Computed values

Ag₂CuPtO₄ in P2/m was studied in DFT (r2SCAN), where its highest phonon frequency equals 684 cm-1, its mean phonon frequency equals 313 cm-1, its Debye temperature of the mean phonon frequency equals 601 K, its widest phonon gap equals 22 cm-1, its zero point energy equals 58.3 meV/atom and its isochoric specific heat at 298 K equals 0.294 J/(g K).
Within r2SCAN+rVV10, the (101) surface of La4SiAs2 in I-42d (ending in LaAs over 2 La) is found to have a work function of 2.90 eV.
La₂Te₃ in R-3c was studied in r2SCAN+rVV10, where its energy of formation equals -1.75 eV/atom. As measured, La2Te3 (I-43d) has a formation enthalpy of -187.5 kcal/mol (298 K).
Ga7Al2 in P-31m was studied in DFT (r2SCAN), where its interband ε2 (0.5 eV) equals 239, its interband ε2 (0.75 eV) equals 151, its interband ε2 (1 eV) equals 98, its interband ε2 (1.25 eV) equals 49, its interband ε2 (1.5 eV) equals 31 and its interband ε2 (2 eV) equals 13.
Cs₂Pu₃O₈(TeO₃)₂ in P-1 was studied in r2SCAN shifted to the HSE06 gap, where its refractive index at 589 nm (at 7° from c) equals 1.92, its refractive index at 589 nm (at 31° from b) equals 1.96 and its refractive index at 589 nm (at 18° from a) equals 2.07.
TiH₂Te₂ in C2/m was studied in r2SCAN+rVV10, where its plasma frequency equals 2.26 eV, its rms Fermi velocity equals 4.04 ×10⁵ m/s, its resistivity times mean free path equals 42.5 ×10⁻¹⁶ Ω m², its lowest plasma frequency equals 0.11 eV, its highest plasma frequency equals 2.78 eV and its resistivity times mean free path along best axis equals 28.2 ×10⁻¹⁶ Ω m².
A magnesium atom occupying a lanthanum lattice site (MgLa) in La₃ONS₂ in C2/m (crystallographic site 4i, (x, y, z) = (0.2, 0, 0.67)) was studied in r2SCAN with HSE06 band edges, where its zero phonon line (electron capture at charge 0) equals 2.12 eV, its relaxation energy (electron capture at charge 0) equals 0.67 eV, its mean phonon energy (electron capture at charge 0) equals 36 meV, its lower bound on the Huang Rhys factor (electron capture at charge 0) equals 18.6, its classical barrier to nonradiative capture (electron capture at charge 0) equals 0.78 eV and its emission peak if radiative (electron capture at charge 0) equals 1.44 eV.
Ca₃Pb₅Br₁₆ in Cm was studied in r2SCAN+rVV10, where its energy above hull equals 34 meV/atom, its cohesive energy equals 3.40 eV/atom, its density equals 4.73 g/cm³ and its formation energy with spin-orbit coupling equals -1.427 eV/atom.
Within SevenNet-l3i5 (machine-learned potential), α-VIr in Cmmm (ε_[100] = -1.5%, uniaxial) (remark: doubtful: it relaxed to a cell whose proportions differ from the given one's by over 8%) is found to have a volume of 13.9 Å³/atom. Experimentally, unstrained VIr (Cmmm) has a volume of 13.67 Å³/atom (diffraction).
Within DFT (r2SCAN), Hf₂ZnGa₃ in Cmmm is found to have a field gradient Vzz (Hf) of 8.67 ×10²¹ V/m², a field gradient's asymmetry (Hf) of 0.56, a quadrupole coupling size (Hf) of 707 MHz, a highest NQR line (Hf) of 146 MHz, a field gradient Vzz (Zn) of 4.57 ×10²¹ V/m² and a field gradient's asymmetry (Zn) of 0.13.
Within DFT (r2SCAN), Nb₄ZnSnC₂ in P-6m2 is found to have a states at the Fermi level per eV per atom of its element (Nb 4d) of 0.84, a states at the Fermi level per eV per atom of its element (Zn 3d) of 0.027, a states at the Fermi level per eV per atom of its element (Sn 5s) of 0.044, a states at the Fermi level per eV per atom of its element (Sn 5p) of 0.27 and a states at the Fermi level per eV per atom of its element (C 2p) of 0.085.
Within DFT (r2SCAN), the (40-1) surface of Pb5Zr3Ti2O15 in Cm (remark: perhaps lowered by a distortion) is found to have a surface energy of 1.71 J/m2.
Sr₂MgIr₂ in Immm was studied in DFT (r2SCAN), where its mean Bader basin volume (Sr) equals 19.6 Å³, its mean Bader basin volume (Mg) equals 9.0 Å³ and its mean Bader basin volume (Ir) equals 35.8 Å³.
CdI2-type SiS₂ (ε_[11-20] = -0.5%, uniaxial) was studied in BEEF-vdW, where its lowest optical phonon at the zone centre (negative if imaginary) equals 225.4 cm⁻¹.
LaNi₂GeN in Cmcm was studied in DFT (r2SCAN), where its permittivity at 633 nm (ε1) equals -3.6 and its permittivity at 633 nm (ε2) equals 14.
Within rSCAN, a (11-20) slab of wurtzite CuH (8.5 Å slab) is found to have a surface ionization energy of 4.69 eV.
AuPb in P6₃/mmc was studied in Eliashberg theory (on r2SCAN's linear response, with PBEsol's spin-orbit correction), where its Sommerfeld coefficient γ in r2SCAN, with any correction for spin-orbit coupling equals 2.63 mJ/(mol K²), its superconducting temperature by anisotropic Eliashberg theory in r2SCAN, with any correction for spin-orbit coupling equals 0.9 K, its electron-phonon coupling λ equals 0.58, its superconducting temperature by isotropic Eliashberg theory equals 0.9 K, its London penetration depth without defects in r2SCAN, with any correction for spin-orbit coupling equals 39 nm and its coherence length without defects in r2SCAN, with any correction for spin-orbit coupling equals 1052 nm.
CsPb(HF₂)₃ in R-3 was studied in DFT (r2SCAN), where its hole mass (in the ab plane) equals 8.5 m_e and its hole mass (along c) equals 13 m_e.
A germanium atom occupying a phosphorus lattice site (GeP) (site 3 of 3) in InAl₃P₃As in Pmm2 (site fraction 1/12) was studied in PET-OMAD-S (machine-learned potential), where its substitution energy equals 1.97 eV.
Ti₈CoPd₃ in P4/mmm (+1% (110) biaxial strain) was studied in PBEsol+DMFT, where its calculated band gap equals 0.00 eV.
Ba₂Pt₄ZnGa₃ in P-4m2 was studied in DFT (r2SCAN), where its states at Fermi level with spin-orbit coupling equals 0.48 per eV per atom.
Within DFT (r2SCAN), YMgPd4Ga2 in P4/mmm is found to have a colour CIELAB (L*) of 74, a colour CIELAB (a*) of -2, a colour CIELAB (b*) of 8 and a colour CIELAB (C*) of 8.
Ga₄SnSb₂Se in I-4 was studied in r2SCAN+rVV10, where its shear modulus equals 31 GPa and its Young's modulus equals 78 GPa.
Within PBE0, a vacant oxygen site neighboring a nitrogen atom occupying an oxygen lattice site (VO–NO) in cubic Sc₂O₃ in Ia-3 (remark: N_O–v_O(+6) may not be converged) is found to have a transition level above valence band (+6/+4) of 1.18 eV.